DFT results

| Formula | Space group | Case | Theory | Result | measured |
|---|---|---|---|---|---|
| ordered inverse spinel zinc orthotitanate | - | biaxial ε∥ = +0.75%, (001) plane | hybrid DFT (HSE06) | lattice constant a 6.059 Å; lattice constant c 8.336 Å; density 5.266 g/cm³; mean distance to the nearest neighbour 1.955 Å; shortest distance from Zn to its first shell of neighbours 1.990 Å; longest distance from Zn to its first shell of neighbours 2.175 Å | unstrained Zn2TiO4 (P4322): a = 5.993, c = 8.427 Å (diffraction); unstrained Zn2TiO4 (spinel, Fd-3m): density 5.12 g/cm³ |
| Heusler Ru2HfSn | Fm-3m | - | AM05 | lattice constant a 6.359 Å | - |
| orthorhombic Cd3In2Al | Cmmm | biaxial ε∥ = -1.2%, (001) plane | DFT (r2SCAN) | lattice constant a 5.175 Å; lattice constant b 17.34 Å; lattice constant c 3.079 Å; density 7.140 g/cm³; mean distance to the nearest neighbour 2.956 Å; shortest distance from In to its first shell of neighbours 3.079 Å | - |
| monoclinic AuBiO2 | C2/m | - | DFT-PBEsol | lattice constant a 12.05 Å; lattice constant b 3.600 Å; lattice constant c 6.627 Å; density 10.27 g/cm³; mean distance to the nearest neighbour 2.050 Å; β of the conventional cell 99.69 ° | - |
| monoclinic Sr4MgZnSb4 | Cm | biaxial ε∥ = -0.75%, (001) plane | DFT (r2SCAN) | lattice constant a 17.60 Å; lattice constant b 4.684 Å; lattice constant c 8.051 Å; density 4.640 g/cm³; mean distance to the nearest neighbour 3.010 Å; shortest distance from Sb to its first shell of neighbours 2.766 Å | - |
| TiO | P-62m | +3% biaxial strain in the (0001) plane | DFT (r2SCAN) | lattice constant a 5.127 Å; lattice constant c 2.817 Å; density 4.962 g/cm³; mean distance to the nearest neighbour 2.041 Å; shortest distance from Ti to its first shell of neighbours 2.003 Å; longest distance from Ti to its first shell of neighbours 2.119 Å | unstrained TiO (P-62m): a = 4.994, c = 2.877 Å (single crystal, X-ray diffraction); unstrained TiO (phase not stated): density 4.888 g/cm³ (298 K) |
| tetragonal Ca4Mg4Si3Ge | I4mm | - | hybrid DFT (HSE06) | lattice constant a 6.203 Å; lattice constant c 14.63 Å; density 2.446 g/cm³; mean distance to the nearest neighbour 2.876 Å; shortest distance from Mg to its first shell of neighbours 2.761 Å; longest distance from Mg to its first shell of neighbours 3.350 Å | - |
| orthorhombic Mg2SnGeN4 | Pmn21 | - | DFT (r2SCAN) | lattice constant a 6.532 Å; lattice constant b 5.856 Å; lattice constant c 5.329 Å | - |